Simulation summary

r2SCAN+rVV10 predicts that BaCu2SnSe4 (space group Ama2) (at 300 K) has a lattice thermal conductivity κL of an individual 100 nm crystallite along the a axis of 0.97 W/(m·K), an intragrain lattice thermal conductivity along b for a grain size of 100 nm of 0.76 W/(m·K) and a lattice contribution to the thermal conductivity along c within one grain of size 100 nm of 0.92 W/(m·K).

hybrid DFT (HSE06) predicts that Pr on Zn's site in ZnTi(BO3)2 (space group P21/c) (remark: further charges may be stable; 4f levels left out) has a trap level Et − Ev (0/+) of 3.47 eV and a trap depth Ec − Et (0/+) of 0.91 eV.

DFT (r2SCAN) predicts that CaGe3 (space group I4/mmm) has an E_form of -0.26 eV per atom.

DFT (r2SCAN) gives a random alloy of Ni1.5Mo0.5B (space group I4/mcm) an E_form of -0.19 eV per atom.

DFT (r2SCAN) predicts that Ca2CrN3 (space group P-1) has a bulk modulus B0 of 110 GPa.

r2SCAN+rVV10 gives PdSb2(100) on a LaOBr(001) substrate a minimum atom–atom distance between film and substrate of 3.31 Å and an interface dipole of 0.08 eV.

hybrid DFT (HSE06) predicts that H in an interstitial position in BaSrO2 (space group R-3m) has a trap level Et − Ev (−/+) of 3.21 eV and a trap depth Ec − Et (−/+) of 0.79 eV.

r2SCAN+rVV10 gives Ba5Cd2As4O2 (space group C2/m) a me* along b of 0.17 m₀, a me* (18° from [100]) of 0.74 m₀ and an electron mass 18° off the ab-plane normal of 3.1 m₀.

PET-OMAD-S (machine-learned potential) predicts that In4Te3 (space group R-3m) has a wavenumber of the lowest-lying optical phonon at the Brillouin zone centre (negative if imaginary) of 51.14 cm^-1.

DFT (r2SCAN) gives URuSb (space group P-62m) (remark: the magnetic order is undecided) a maximum atomic magnetic moment μ_max of 2.19 μB, a magnetisation μ0M of 0.41 T, a magnitude of the spin polarization at the Fermi level of 70 % and an energy by which FM order is favored over the best competing order of 4 meV per magnetic atom.

HSE06+D3 predicts that zincblende GaAs (space group F-43m) has an ion-clamped dielectric constant of 10.5. In the lab, it shows an electronic permittivity of 10.86 (cubic).

DFT (r2SCAN) predicts that AgCu2SbS4 (space group I-42m) has a directionally averaged linear thermal expansion coefficient αL at 1000 K of 12.0 10⁻⁶/K and a directionally averaged linear thermal expansion coefficient αL at 1300 K of 12.1 10⁻⁶/K.

r2SCAN+rVV10 gives C14H42CdN4O16 (space group C2) a B/G of 2.20, a speed of sound (longitudinal) of 4.25 km/s, a transverse acoustic velocity of 2.26 km/s, a Debye-averaged speed of sound of 2.52 km/s, a ΘD of 377 K and a minimum lattice thermal conductivity κ_min of 1.2 W/(m·K).

DFT (r2SCAN) predicts that Ca2YSn9 (space group P4/mmm) has an EFG Vzz (Ca) of 0.16 ×10²¹ V/m², a Ca-site field-gradient asymmetry parameter of 0.00, a magnitude of CQ(Ca) of 0.155 MHz, a frequency of the uppermost Ca NQR line of 0.033 MHz, an EFG Vzz (Y) of -1.03 ×10²¹ V/m² and an Y-site field-gradient asymmetry parameter of 0.00.

DFT (r2SCAN) predicts that CaZnSn2 (space group P4/mmm) has an E_form of -0.28 eV per atom.

PET-OMat-S (machine-learned potential) gives Ti6Si2BC (space group C2/m) a bulk modulus B0 of 155 GPa.

hybrid DFT (HSE06) predicts that amorphous Al58Si42 oxide (remark: a learned potential made the glass) has a calculated energy gap including band tails of 5.484 eV.

DFT (r2SCAN) gives Ce5AmN6 (space group C2/m) a cerium 5d density of states at the Fermi energy per eV per cerium atom of 0.21, a cerium 4f density of states at the Fermi energy per eV per cerium atom of 1.49, an americium 6d density of states at the Fermi energy per eV per americium atom of 0.27, an americium 5f density of states at the Fermi energy per eV per americium atom of 1.32 and a nitrogen 2p density of states at the Fermi energy per eV per nitrogen atom of 0.041.

r2SCAN with spin–orbit coupling gives FePtCu2 (space group Pmm2) a Pt orbital moment for magnetization along the a axis of 0.068 μB.

hybrid DFT (HSE06) gives SrIrGe3 (space group I4mm) (keeping the SrNiGe3 lattice) a calculated band-gap energy of 0.00 eV.

HSE06 with spin–orbit coupling predicts that electrons in BaAu2SnSeS3 (space group P1) has a maximum power factor divided by relaxation time at 300 K of 6.0 ×10¹⁰ W/(m K² s), a maximum power factor divided by relaxation time at 600 K of 12 ×10¹⁰ W/(m K² s) and a maximum power factor divided by relaxation time at 900 K of 17 ×10¹⁰ W/(m K² s).

DFT (PBEsol) predicts that Sr2InO3H (space group I4mm) has an electron effective mass m* of 0.53 m₀.

DFT (r2SCAN) predicts that Gd3Ni6Al2 (space group Im-3m) has a G of 54 GPa and an elastic modulus of 138 GPa.

DFT (r2SCAN) gives 8H-SiC an energy above the convex hull of competing phases of -297 meV atom⁻¹.

DFT (r2SCAN) gives Ca6Cr2O (space group Fm-3m) (remark: not the ground state) a mass density of 2.348 g/cc, a ⟨dNN⟩ of 2.671 Å, a cell parameter a of 10.06 Å and a mean distance between the chromium site and the 12 closest atoms of 3.560 Å.

r2SCAN+rVV10 predicts that Pu2SbTe (space group P4/mmm) has a ⟨V_Bader⟩(Pu) of 23.8 Å³, a ⟨V_Bader⟩(Sb) of 39.6 Å³ and a ⟨V_Bader⟩(Te) of 38.1 Å³.

DFT-LDA gives BeCN2 (space group I-4m2) a wavenumber of the lowest-lying optical phonon at the Brillouin zone centre (negative if imaginary) of 364.4 cm^-1, a one-third of the trace of the high-frequency dielectric tensor of 3.768, a n∞ (orientational average) of 1.941 and a ne − no of 0.716.

r2SCAN shifted to the HSE06 gap gives Ca2MgPoO6 (space group P2_1/c) a RI (long-wavelength limit) of 1.99, an ion-clamped dielectric constant of 3.95, a refractive index n (λ = 589 nm) of 2.06, a double refraction at long wavelengths of 0.014, a 589 nm birefringence of 0.013 and an Abbe number of 17.

DFT (r2SCAN) predicts that V3Si (space group P4_2/n) has a magnetic moment of 0.00 μ_B/atom.

hybrid DFT (HSE06) gives a random alloy of Mg0.643Cd0.357SiAs2 (space group I-42d) a calculated fundamental gap including spin–orbit effects of 1.74 eV.

DFT (r2SCAN) predicts that Ba3TiSn2O9 (space group P-3m1) has a bulk modulus (K) of 166 GPa.

hybrid DFT (HSE06) gives TiO2(B) (space group C2/m) (+2.25% shear strain between [001] and [010]) a calculated smallest direct gap of 4.581 eV. Measurements on unstrained TiO2 (anatase, I41/amd) find a smallest direct gap of 3.98 eV (experiment quoted from earlier work).